Computed values

- zircon-type GdVO4: DFT (r2SCAN) sum of the elastic compliance constants s11 and s12 at 0 K 4.26 1/TPa, s13(0 K) -1.18 1/TPa, s33(0 K) 3.92 1/TPa
- Hf3Pt2FeAl3 (space group P-62m): DFT (PBEsol) magnetization M 0.10 Bohr magnetons per atom
- Rb3Mn2Cl7 (space group I4/mmm), (101)-oriented surface, outermost layer half a plane of Cl, subsurface MnCl, Cl and Rb, from the bulk band edges: hybrid DFT (HSE06) surface ionization potential (IP) 7.15 eV
- Y2Pt3AgGa4 (space group P-4m2): DFT (r2SCAN) nearest-neighbour Pt–Ga distance 2.43 Å, nearest-neighbour Ag–Ga distance 2.55 Å, nearest-neighbour Y–Pt distance 3.18 Å
- C15H10ClN3O5 (space group P-1): r2SCAN+rVV10 formation energy from the elements -0.14 eV per atom
- Cs2CuCl4 (space group Pnma): BEEF-vdW (remark: in its own antiferromagnetic order) magnetization M 0.00 Bohr magnetons per atom [experiment: Cs2CuCl4 (I4/mmm): saturation moment per atom = 0.1457 μB (along c, 2 K, magnetometry)]
- MgMn6Nb4O18 (space group P3): r2SCAN+U Mn 3d orbital occupancy per atom 5.1, Mn 3d-band center vs. VBM (occupied states) -3.08 eV, Nb 4d orbital occupancy per atom 2.5, Nb 4d-band center vs. VBM (occupied states) -5.03 eV, O 2p orbital occupancy per atom 5.0, O 2p-band center vs. VBM (occupied states) -3.89 eV
- Sc3Pt2Zn (space group P4/mmm): PET-OMat-S (machine-learned potential) softest optical mode frequency at q = 0 (negative if unstable) 65.84 cm⁻¹
- Mg3Pd2Au (space group P4/mmm): DFT (r2SCAN) density of states at the Fermi level 0.33 per eV per atom
- Nb5Sn2Ge (space group I4/mcm): DFT (r2SCAN) ρλ product along the least favorable axis 21.1 ×10⁻¹⁶ Ω m²
- Mn2HfS4 (space group P4122): r2SCAN+SOC Hf orbital moment for magnetization along the c axis -0.003 μ_B, orbital moment of Hf for a-axis magnetisation -0.003 μ_B
- W2NiAl3 (space group R-3m), uniaxially strained by -4.5% along [0001]: DFT (r2SCAN) lattice constant a 5.047 Å, lattice parameter c 10.84 Å, density ρ 10.57 g/cm3, ⟨d_NN⟩ 2.426 Å, shortest bond length from Ni to its first coordination sphere 2.321 Å, first-shell Ni bond distance (max.) 2.321 Å